DFT results

r²SCAN gives Mg$_{2}$Pd$_{2}$Ga in Immm an atomic volume of 17.3 Å³ per atom.

HSE06 gives a H interstitial defect ($\mathrm{H_{i}}$) in Cu$_{6}$Zn$_{3}$Sn$_{3}$Se$_{4}$S$_{8}$ in Cm a (+1/0) defect level above the top of the valence band of 0.92 eV and a (+1/0) defect level below the bottom of the conduction band of 0.01 eV.

r²SCAN gives Ti$_{2}$CBi in R$\bar{3}$m a DOS at the Fermi level of 0.69 per eV per atom.

PBEsol gives alpha-iron disilicide (+2% uniaxial strain along [001], other dimensions held) a frequency of the lowest Γ-point optical mode (negative values denote imaginary frequencies) of 223.3 cm^-1.

r²SCAN predicts that BaAgZn$_{2}$ in Cmcm has an electron occupation of the 5p subshell per barium atom of 6.0, an occupied Ba 5p band center relative to the Fermi level of -14.23 eV, an electron occupation of the 4d subshell per silver atom of 9.9, an occupied Ag 4d band center relative to the Fermi level of -5.37 eV, an electron occupation of the 3d subshell per zinc atom of 10 and an occupied Zn 3d band center relative to the Fermi level of -7.41 eV.

PBEsol gives In$_{4}$AlN$_{2}$Sb$_{3}$ in Imm2 a frequency of the lowest Γ-point optical mode (negative values denote imaginary frequencies) of -25.98 cm^-1.

r²SCAN with spin–orbit coupling gives holes in Ba$_{2}$GeSe$_{2}$S$_{2}$ in P2$_{1}$/m an absolute Seebeck coefficient S(T = 300 K) at doping level N = 1e+18 cm⁻³ of 508 μV K⁻¹, an absolute Seebeck coefficient S(T = 300 K) at doping level N = 1e+19 cm⁻³ of 313 μV K⁻¹, an absolute Seebeck coefficient S(T = 300 K) at doping level N = 1e+20 cm⁻³ of 142 μV K⁻¹ and an absolute Seebeck coefficient S(T = 300 K) at doping level N = 1e+21 cm⁻³ of 31 μV K⁻¹.

r²SCAN gives Sc$_{3}$MoMn$_{8}$ in P1 a DOS at the Fermi level of 0.78 per eV per atom.

r²SCAN+U shifted to the HSE06 gap predicts that YFe2CmO6 in Pmc21 has an absorption threshold for vertical transitions at α = 1 μm⁻¹ of 3.68 eV, a calculated energy difference ΔE (absorption onset minus band gap) of 0.03 eV, an absorption threshold for vertical transitions at α = 10 μm⁻¹ of 3.85 eV, a 589 nm absorption coefficient due to k-conserving transitions of 0.00 per μm and a limiting efficiency of a 0.5-micrometre-thick solar cell based on the direct absorption spectrum of 0.6 %.

r²SCAN predicts that Au2HfSSe2 in C2/m has a threshold energy for strong absorption (10 per micrometer) of 1.648 eV, a R at 589 nm of 35.36 %, an optical constant n at 589 nm of 3.740, an imaginary refractive index (589 nm) of 0.822, an optical constant n at 193 nm of 1.948 and an imaginary refractive index (193 nm) of 1.630.

r²SCAN+rVV10 gives the hexagonal Ti$_{3}$AlC$_{2}$(0001)/cubic GaAs(111)A interface, lattice match 2 (remark: this method failed a lab check: work of separation) an interface separation energy of 2.94 J m-2.

PBEsol ΔSCF, scaled to measurement predicts that X2-Y2SiO5 in C2/c has an est. first 4f-to-5d transition energy of Ce(III) in absorption of 3.43 eV.

r²SCAN gives Mn2Ni3Zn in P4/mmm a perceptual lightness L* of 75, a redness (a*) of 1, a CIELAB b* of 7 and a metric chroma C*$_{ab}$ of 7.

r²SCAN with spin–orbit coupling predicts that holes in NaGaGe$_{2}$O$_{6}$ pyroxene has an absolute Seebeck coefficient S(T = 600 K) at doping level N = 1e+18 cm⁻³ of 787 μV K⁻¹, an absolute Seebeck coefficient S(T = 600 K) at doping level N = 1e+19 cm⁻³ of 589 μV K⁻¹, an absolute Seebeck coefficient S(T = 600 K) at doping level N = 1e+20 cm⁻³ of 392 μV K⁻¹ and an absolute Seebeck coefficient S(T = 600 K) at doping level N = 1e+21 cm⁻³ of 205 μV K⁻¹.

r²SCAN+rVV10 predicts that the (100) surface of Cd4TeSe3 in Pmm2 (ending in Cd2Se2 over Cd2TeSe, from the bulk band edges) has an E$_{vac}$ − E$_{CBM}$ of 4.84 eV.

r²SCAN gives SrIrIn$_{4}$ in Cmcm a Sr-site V$_{zz}$ of 4.89 ×10²¹ V/m², a strontium electric field gradient (EFG) asymmetry parameter of 0.08, a Sr NQCC (absolute value) of 36.0 MHz and a max. NQR freq. (Sr) of 6.00 MHz.

HSE06 predicts that CuSn2 in Fm-3m (on the lattice of IrSn2) has a calculated band-gap energy of 0.00 eV.

r²SCAN gives La2InSi2 in P4/mbm a B$_{0}$ of 62 GPa.

PBE+D3 predicts that zirconium trisulphide in P2$_{1}$/m (remark: without LO-TO splitting) has a highest-frequency Γ mode without LO–TO splitting of 514 cm^-1. As measured, ZrS3 (P21/m) has a highest zone-centre phonon of 527 cm⁻¹ (monoclinic ZrS3 type, Raman spectroscopy).

r²SCAN with spin–orbit coupling gives Mg$_{4}$MnO$_{5}$ in C2/m a magnetic anisotropy energy density of 0.037 MJ/m³ and a MAE of 0.022 meV per magnetic atom.

r²SCAN+U predicts that Mg2Ta2VO8 in C2/c (at 300 K) has a size of cubic forces relative to harmonic forces in per cent for classical thermal motion of 15, a four-phonon percentage of the total scattering rate of heat-carrying phonons of 5 and a coherences' conductivity κ$_{C}$ as a percentage of total lattice thermal conductivity of 8.

PBEsol gives LaPt$_{2}$Zn$_{4}$ in P4$_{2}$/mnm a D(E) averaged from about 0.4 eV below to about 0.4 eV above E$_{F}$ of 0.378 states/eV per atom.

HSE06 gives Zr$_{2}$Mo$_{3}$Ir in R$\bar{3}$m an atomic volume of 17.5 Å³ per atom.

r²SCAN predicts that Li$_{6}$AtBr$_{5}$ in C2/m has an effective mass of electrons of 0.35 m0.